| Compound | Symmetry | Case | Method | Remark | Result | experiment |
|---|---|---|---|---|---|---|
| Cr2AlB2 | Cmmm | - | WC | - | average DOS within approximately ±0.4 eV of the Fermi level 0.561 states/eV per atom | - |
| ordered Hf₀.₂Ti₀.₈Se₂ | P-3m1, #164 | - | r2SCAN+rVV10 | doubtful: it includes the strain energy of another functional's geometry | E_f -1.34 eV atom⁻¹ | - |
| CuAgSb | I4/mmm | - | DFT-r2SCAN | - | number of 5p electrons per antimony atom in filled states 3.8; centre of gravity of the occupied Sb 5p states with respect to the Fermi energy -3.41 eV | - |
| A15 Nb₃Sn | - | - | DFT-r2SCAN | - | E_f -0.23 eV atom⁻¹ | NbSn0.3333 (alloy, Pm-3n): formation enthalpy = -21.59 kJ/mol (298 K, Knudsen effusion mass spectrometry at high temperature) |
| gray Se | - | at a temperature of 300 K | r2SCAN+rVV10 | - | lattice heat conductivity 2.3 W/m-K; isotopically pure κ_ph 2.4 W/m-K; lattice contribution to the thermal conductivity with 100 nm grains 1.9 W/m-K; lattice thermal diffusivity 1.6 mm²/s; heat capacity at constant volume (C_v) 1.48 MJ/(m³ K); heat-capacity-weighted anharmonic phonon linewidth as a percentage of frequency 2.5 | thermal conductivity = 2.1 W/(m K) (hexagonal, polycrystal, 298 K) |
| cesium thulium zinc telluride (CsTmZnTe₃) | Cmcm, #63 | at a temperature of 300 K | r2SCAN+rVV10 | - | cubic anharmonic force as a percentage of the harmonic force at classical thermal displacements 22; four-phonon percentage of the total scattering rate of heat-carrying phonons 11; coherence contribution to lattice thermal conductivity in percent 6 | - |
| praseodymium aluminum silicide (Pr₃Al₄Si₆) | P-3m1, #164 | - | DFT-r2SCAN | - | mean Bader effective charge Q_B of Pr 1.43 e; mean Bader effective charge Q_B of Al 1.82 e; mean Bader effective charge Q_B of Si -1.93 e | - |
| TiVCo₂SnBi(101) surface | P-4m2, #115 | spin-restricted | DFT-r2SCAN | may be polar | surface energy σ 1.78 J m-2 | - |
| C₇H₇LaN₂O₈ | P-1, #2 | n-type carriers | r2SCAN + spin-orbit coupling | The electrons are so heavy that they may hop rather than move in bands, which the calculation assumes | thermopower at 600 K for a doping level of 1e+18 cm⁻³ -726 μV K⁻¹; thermopower at 600 K for a doping level of 1e+19 cm⁻³ -527 μV K⁻¹; thermopower at 600 K for a doping level of 1e+20 cm⁻³ -328 μV K⁻¹; thermopower at 600 K for a doping level of 1e+21 cm⁻³ -118 μV K⁻¹ | - |
| W2MoS4Te2 | Cm | +1% uniaxial strain along [010] | PET-MAD-S 1.6+D3(BJ) (machine-learned potential) | - | volume 20.5 Å³ per atom | - |
| NaTl₂PSe₄ | I-42m, #121 | - | r2SCAN+rVV10 shifted to the HSE06 gap | - | n_∞ 2.74; ε_inf 7.52; index of refraction at 589 nm 3.16; optical birefringence (λ → ∞) 0.146; refractive-index anisotropy at 589 nm 0.255; energy at which direct absorption first reaches 1 per micrometre 1.93 eV | - |
| Ca₅CuIn₄ intermetallic | P4/mmm, #123 | - | DFT-r2SCAN | - | width of the photon-energy range with hyperbolic dispersion 0.00 eV; mean imaginary part of the interband dielectric function from 800 to 2500 nm 19 | - |
| barium cadmium uranium sulfide (Ba₂CdUS₅) | Cmc2₁, #36 | - | r2SCAN+rVV10 shifted to the HSE06 gap | - | calculated onset energy in excess of the band gap E_g 0.13 eV; energy at which direct absorption first reaches 10 per micrometre 2.94 eV; α_dir(589 nm) 0.00 per μm | - |
| infinite-layer SrFeO₂ | - | - | DFT-r2SCAN | - | average on-site plus induced spin moment μ_s per Fe 3.85 μB | - |
| TiPt₂Cu₂ intermetallic | C2/m, #12 | - | DFT-r2SCAN | - | 450 nm reflectance 55 %; 550 nm reflectance 57 %; 633 nm reflectance 57 %; 650 nm reflectance 57 % | - |
| stannite Cu₂ZnSnS₄ | - | - | HSE06 + spin-orbit coupling | - | undoped electrical conductivity over relaxation time at 600 K 6.4e-05 ×10¹⁸ per Ω m s; undoped electrical conductivity over relaxation time at 900 K 0.0052 ×10¹⁸ per Ω m s | - |